When Ag3Zn4Al2 (space group #12) is calculated with r²SCAN, the energy above hull is 53 meV/atom, the cohesive energy is 2.40 eV/atom, the states at Fermi level is 0.28 per eV per atom, the unenhanced Sommerfeld coefficient is 5.85 mJ/(mol K²) and the density is 7.59 g/cm³.
We ran PBEsol+DMFT on MoFe4Au (space group F-43m) (+1% biaxial strain in the (001) plane) and found that its electronic heat capacity coefficient γ is 88.32 mJ/(mol K²).
When RuPdP (space group #216) is calculated with LDA, the lowest optical phonon at the zone centre (negative if imaginary) is 244.7 cm⁻¹, the mean linear thermal expansion coefficient at 300 K is 7.154 10⁻⁶/K, the mean Grüneisen parameter at 300 K is 1.998, the heat capacity at constant pressure at 300 K is 68.40 J/(mol K) and the entropy at 298.15 K is 78.69 J/(mol K).
When melt-quenched amorphous Al18Cu28Zr54 is calculated with r²SCAN (remark: a learned potential made the glass), the vibrational entropy at 300 K is 4.21 k_B per atom and the zero-point energy is 30.2 meV/atom.
We ran r²SCAN on CoAuSe2 (space group #166) and found that its energy above hull is 0.0 meV/atom, its cohesive energy is 3.56 eV/atom, its states at Fermi level is 0.05 per eV per atom, its unenhanced Sommerfeld coefficient is 0.44 mJ/(mol K²), its density is 8.72 g/cm³ and its formation energy with spin-orbit coupling is -0.250 eV/atom.
We ran r²SCAN on sodalite-type Ca4Al6O13 and found that its vibrational entropy (50 K) is 23 J/(mol K), its vibrational entropy (100 K) is 92 J/(mol K), its vibrational entropy (200 K) is 248 J/(mol K), its vibrational entropy (298 K) is 389 J/(mol K), its vibrational entropy (600 K) is 713 J/(mol K) and its vibrational entropy (1000 K) is 984 J/(mol K).
We ran r²SCAN on LaMnGa4 (space group #51) and found that its energy above hull is 116 meV/atom, its cohesive energy is 3.50 eV/atom, its states at Fermi level is 0.34 per eV per atom, its unenhanced Sommerfeld coefficient is 4.80 mJ/(mol K²) and its density is 6.86 g/cm³.
When Ca5In2Si2 (space group #64) is calculated with r²SCAN, the energy above hull is 75 meV/atom, the cohesive energy is 3.23 eV/atom, the states at Fermi level is 0.63 per eV per atom, the unenhanced Sommerfeld coefficient is 13.32 mJ/(mol K²) and the density is 3.19 g/cm³.
When Y3Mg3PdPtCu (space group #174) is calculated with r²SCAN, the energy above hull is 0.0 meV/atom, the cohesive energy is 4.10 eV/atom, the states at Fermi level is 0.77 per eV per atom, the unenhanced Sommerfeld coefficient is 16.29 mJ/(mol K²), the density is 6.09 g/cm³ and the formation energy with spin-orbit coupling is -0.637 eV/atom.
When glassy Sn0.76Mg0.19Ga0.05O1.785 is calculated with r²SCAN+rVV10 (remark: a learned potential made the glass), the vibrational entropy at 300 K is 2.31 k_B per atom and the zero-point energy is 69.3 meV/atom.
When glassy SiOxNy (N/(N+O) = 0.83) is calculated with r²SCAN+rVV10 (remark: a learned potential made the glass), the vibrational entropy at 300 K is 1.21 k_B per atom and the zero-point energy is 111 meV/atom.
When InPO4·H2O (space group #2) is calculated with r²SCAN, the vibrational entropy (50 K) is 9.0 J/(mol K), the vibrational entropy (100 K) is 33.3 J/(mol K), the vibrational entropy (200 K) is 86.4 J/(mol K), the vibrational entropy (298 K) is 133.2 J/(mol K), the vibrational entropy (600 K) is 242.1 J/(mol K) and the vibrational entropy (1000 K) is 338.4 J/(mol K).
We ran r²SCAN+rVV10 on KNaN (space group #12) and found that its energy above hull is 33 meV/atom, its cohesive energy is 2.38 eV/atom, its states at Fermi level is 0.34 per eV per atom, its unenhanced Sommerfeld coefficient is 2.43 mJ/(mol K²) and its density is 1.44 g/cm³.
We ran r²SCAN on La2FeSn2 (space group #12) and found that its energy above hull is 146 meV/atom, its cohesive energy is 4.40 eV/atom, its states at Fermi level is 0.47 per eV per atom, its unenhanced Sommerfeld coefficient is 5.50 mJ/(mol K²), its density is 6.82 g/cm³ and its formation energy with spin-orbit coupling is -0.593 eV/atom.
We ran PBEsol+DMFT on Ir2Rh (space group #71) and found that its electronic heat capacity coefficient γ is 7.137 mJ/(mol K²).
We ran r²SCAN on PtAg3 (space group #221) and found that its vibrational entropy (50 K) is 23.6 J/(mol K), its vibrational entropy (100 K) is 68.0 J/(mol K), its vibrational entropy (200 K) is 128.8 J/(mol K), its vibrational entropy (298 K) is 166.8 J/(mol K), its vibrational entropy (600 K) is 235.6 J/(mol K) and its vibrational entropy (1000 K) is 286.4 J/(mol K).
When YNiSi (space group Pnma) is calculated with r²SCAN, the vibrational entropy (50 K) is 6.3 J/(mol K), the vibrational entropy (100 K) is 26.7 J/(mol K), the vibrational entropy (200 K) is 64.2 J/(mol K), the vibrational entropy (298 K) is 90.6 J/(mol K), the vibrational entropy (600 K) is 140.7 J/(mol K) and the vibrational entropy (1000 K) is 178.5 J/(mol K).
We ran r²SCAN on amorphous W74B26 (remark: a learned potential made the glass) and found that its vibrational entropy at 300 K is 3.57 k_B per atom and its zero-point energy is 45.8 meV/atom.
When SrNiIn3 (space group #42) is calculated with PBEsol+DMFT, the electronic heat capacity coefficient γ is 7.110 mJ/(mol K²).
We ran PBEsol, harmonic on Zr4Pt2N (space group #227) (element: Pt) and found that its ratio of the lowest phonon gap's upper edge to its lower (1 if there is no gap) by PBEsol is 1.68, its zero-point energy by PBEsol is 35.3 meV per atom, its vibrational entropy at 298 K by PBEsol is 231.0 J/(mol K), its mean frequency of Pt's vibrations by PBEsol is 94 cm⁻¹, its mean force constant of Pt by PBEsol is 118 N/m and its root-mean-square displacement of Pt along one axis at 0 K by PBEsol is 0.03379 Å.
When MgIrGe (space group Pnma) is calculated with r²SCAN, the energy above hull is 0.0 meV/atom, the cohesive energy is 4.77 eV/atom, the states at Fermi level is 0.36 per eV per atom, the unenhanced Sommerfeld coefficient is 2.52 mJ/(mol K²), the density is 9.80 g/cm³ and the formation energy with spin-orbit coupling is -0.518 eV/atom.
We ran r²SCAN on α-YC2 and found that its superconducting gap is 0.48 meV, its gap spread is 22 %, its London penetration depth is 35 nm, its coherence length is 290 nm, its Sommerfeld coefficient with phonon enhancement is 2.7 mJ/(K² mol of formula units) and its states of both spins at Fermi level is 0.25 per eV per atom. Measurements on it find a Sommerfeld coefficient of 2.79 mJ/(mol K²) (by heat capacity).
When FeCo3Ni2 (space group #38) is calculated with PBEsol+DMFT, the electronic heat capacity coefficient γ is 97.32 mJ/(mol K²).
When CoTi4S8 (space group #12) is calculated with r²SCAN, quasi-harmonic to first order, at constant pressure, with the electrons' part, if any, the heat capacity at constant pressure at 300 K by r2SCAN is 298 J/(mol K).
When Ti4Ni2As3 (space group #38) is calculated with r²SCAN+DMFT at 600 K with a fixed double counting, the magnetic ions' share of the states at the poorer edge of the gap by DMFT, taken as 0 if there is no gap or a wide band sets it is 0.00 % and the electronic heat capacity coefficient by DMFT is 14.67 mJ/(mol K²).
When TcGa2Sn (space group #14) is calculated with r²SCAN+rVV10, harmonic, at constant volume, the harmonic heat capacity at 298 K by r2SCAN is 94.0 J/(mol K).
We ran r²SCAN on Ba2AgAu3 (space group Fmmm) and found that its energy above hull is 0.0 meV/atom, its cohesive energy is 3.57 eV/atom, its states at Fermi level is 0.31 per eV per atom, its unenhanced Sommerfeld coefficient is 4.32 mJ/(mol K²), its density is 9.42 g/cm³ and its formation energy with spin-orbit coupling is -0.689 eV/atom.
We ran r²SCAN on Pd3Pt6Ag (space group #164) and found that its energy above hull is 17 meV/atom, its cohesive energy is 4.95 eV/atom, its states at Fermi level is 1.46 per eV per atom, its unenhanced Sommerfeld coefficient is 34.4 mJ/(mol K²), its density is 17.31 g/cm³ and its formation energy with spin-orbit coupling is -0.030 eV/atom.
We ran PBEsol+DMFT on a (100)-oriented Ir2Co surface (space group #12) (4.7 Å thick layer) and found that its electronic heat capacity coefficient γ is 28.653 mJ/(mol K²).
We ran r²SCAN on Mn2CoB2 (space group #127) and found that its energy above hull is 9 meV/atom, its cohesive energy is 5.12 eV/atom, its states at Fermi level is 0.34 per eV per atom, its unenhanced Sommerfeld coefficient is 4.00 mJ/(mol K²) and its density is 6.97 g/cm³.
We ran PBEsol+DMFT on epsilon-Fe3Ge and found that its electronic heat capacity coefficient γ is 95.60 mJ/(mol K²).
When Sc4MgSi2 (space group Ibam) is calculated with PET-OMat, harmonic, at constant volume, on a structure that the potential relaxed and DFT didn't, the harmonic heat capacity at 298 K by a learned potential is 159.6 J/(mol K).